Calculated properties

NiK2P2 in Cmcm, no. 63 by r2SCAN → mean Bader effective charge QB of K 0.77 e, mean Bader effective charge QB of Ni 0.05 e, mean Bader effective charge QB of P -0.80 e
Al2Fe21B6 in Fm-3m, no. 225 by r2SCAN → maximum magnetic moment on an individual atom 3.05 μB, μ0M 1.91 T, Fermi-level spin polarization magnitude 28 %, min(E_non-FM) − EFM 47 meV per magnetic atom
Ir3Co in I4/mmm, +2% uniaxial strain along [001], other dimensions held by r2SCAN → net magnetic moment μ 0.66 Bohr magnetons per atom
olivine-type SnMn2Se4 by r2SCAN+rVV10 → phonon free energy Fph(50 K) 24 meV per atom, phonon free energy Fph(100 K) 19 meV per atom, phonon free energy Fph(200 K) -6 meV per atom, phonon free energy Fph(298 K) -41 meV per atom, phonon free energy Fph(600 K) -194 meV per atom, phonon free energy Fph(1000 K) -456 meV per atom
Rh6NbHf in P-6m2, no. 187, Au substitutional on Rh (site 2 of 2), 1/18 substitution by PBEsol → average DOS within approximately ±0.4 eV of the Fermi level 0.803 states/eV per atom
V2GaInO8 in C2/m, no. 12 by HSE06+BSE → ground-state direct-exciton binding energy 1.053 eV, energy of the first bright exciton 3.795 eV, index of refraction n at a wavelength of 589 nm accounting for electron-hole attraction 2.138
CsKSn2Sb2 in P3m1 by r2SCAN+rVV10 → E_form -0.44 eV atom⁻¹
trigonal MgBr2(0001) on a cubic BaS(100) substrate by r2SCAN+rVV10 with HSE06 band edges → VBO (MgBr2 relative to BaS) -3.08 eV, CBO (MgBr2 relative to BaS) -0.683 eV
R-3m KDyS2(10-11) on P42/mnm SnO2(100) by r2SCAN+rVV10 → ideal work of separation 0.766 J m-2, minimum atom–atom distance between film and substrate 2.30 Å, potential step due to the interface dipole -2.06 eV
RbLiTeO3·2H2O in P1, no. 1 by r2SCAN → formation energy relative to the convex hull 6 meV per atom, crystal binding energy relative to isolated atoms 3.71 eV atom⁻¹, mass per unit volume 3.16 g/cm^3, formation energy per atom including spin-orbit coupling -1.362 eV atom⁻¹
Cs2GeW3O12 in C2, no. 5 by r2SCAN + spin-orbit coupling → spin-splitting energy ΔE (VB) 0.00 meV, conduction band spin-splitting energy 180 meV
cobalt(II) fluoride (CoF2) in Pbcn, no. 60 by r2SCAN+U → mean Bader effective charge QB of Co 1.56 e, mean Bader effective charge QB of F -0.78 e
CdIn2Br2Cl2 in C2/m by r2SCAN+rVV10 → E_form -1.00 eV atom⁻¹
La5Pd in Cmmm by r2SCAN → La 5d orbital occupancy per atom 2.2, occupied La 5d band centre relative to EF -1.02 eV, La 4f orbital occupancy per atom 0.1, occupied La 4f band centre relative to EF -0.90 eV, Pd 4d orbital occupancy per atom 9.2, occupied Pd 4d band centre relative to EF -3.34 eV
tin telluride (SnTe) in Pnma, no. 62 by G0W0 from r2SCAN (with r2SCAN's spin-orbit coupling added) → minimum vertical band gap from one-shot GW with spin-orbit coupling 0.90 eV, smallest vertical gap minus band gap by single-shot GW including spin-orbit effects 0.38 eV
RhGaF6 in R-3, no. 148, evaluated at temperature T = 600 K by r2SCAN → phononic part of the thermal conductivity 7.9 W m⁻¹ K⁻¹, κL (isotopically pure) 7.9 W m⁻¹ K⁻¹, lattice thermal conductivity at a crystallite size of 100 nm 6.2 W m⁻¹ K⁻¹, lattice component of thermal diffusivity 2.4 mm²/s, CV 3.36 MJ/(m³ K), heat-capacity-weighted anharmonic phonon linewidth as a percentage of frequency 4.0
VSnSb in Fmmm by r2SCAN + spin-orbit coupling → orbital moment μL of V for spins parallel to the a axis -0.029 μB
Mn2Na2O3 in P43212, no. 96 by HSE06 → largest absolute integrated magnetization in any Mn atomic sphere 3.90 μB
Sr4SbBiO in I4mm, no. 107 by r2SCAN0+SOC → calculated smallest direct gap 2.163 eV
vanadium(III) phosphate (VPO4) in Cc, no. 9 by r2SCAN+U → μ0M 0.39 T
Cu3U3Sb4 in I-43d, no. 220 by r2SCAN → D(EF) 0.045 per eV per atom
NiBi2 on AlGaAs2(110) by r2SCAN → interfacial energy per unit area (γ_int) 0.67 J m-2
Hf8RuTe6 in Pmmn by r2SCAN → Te 5p orbital occupancy per atom 4.3, occupied Te 5p band centre relative to EF -3.91 eV
TmFrO2 in P63/mmc, no. 194 by r2SCAN → density-of-states mass of conduction electrons 1.1 m_0, effective DOS Nc (T = 300 K) 2.9e+19 cm⁻³, energy separation to the next conduction band 0.28 eV, hole effective mass 1.2 m_0, m*_DOS,h 1.4 m_0, valence band effective density of states Nv at 300 K 4.4e+19 cm⁻³
Cr2Eu2O7 in C2/m, no. 12 by r2SCAN+U → unscreened plasma frequency 0.78 eV, rms electron group velocity at EF 0.60 ×10⁵ m/s, λ × ρ0 57.8 ×10⁻¹⁶ Ω m², lowest plasma frequency ωp 0.55 eV, largest principal plasma frequency 0.96 eV, ρλ along the most favorable axis 40.4 ×10⁻¹⁶ Ω m²
CuPt2, thin film exposing the (0001) face, approximately 13 Å thick by LDA (VWN) → calculated band gap 0.00 eV
amorphous Zn0.48Ga0.22Sn0.18In0.12O1.35 by r2SCAN with HSE06's shift (remark: a learned potential made the glass) → refractive index at a wavelength of 633 nm 2.013
BiIn2Pd6 in P-62m, no. 189 by r2SCAN → real permittivity ε′ at 633 nm -5.8, ε″(633 nm) 18
magnesium pyroborate (Mg2B2O5) in P21/c, no. 14 by r2SCAN → mean atomic volume 9.5 Å³/atom [measured: volume 9.51 Å³/atom (293 K, diffraction)]
frankdicksonite (barium fluoride) by HSE06 → calculated band gap 8.74 eV [measured: band gap 10.6 eV]
BeCdSi2P4 in I-4 by PBEsol → Debye temperature from elastic constants 491.9 K
W3V2Ti2(10-11) surface in R-3m, no. 166, d_slab = 7.5 Å by PBEsol → average DOS within approximately ±0.2 eV of the Fermi level 1.321 states/eV per atom, spin polarization near the Fermi level 0.45 %, maximum local spin moment 1.110 μB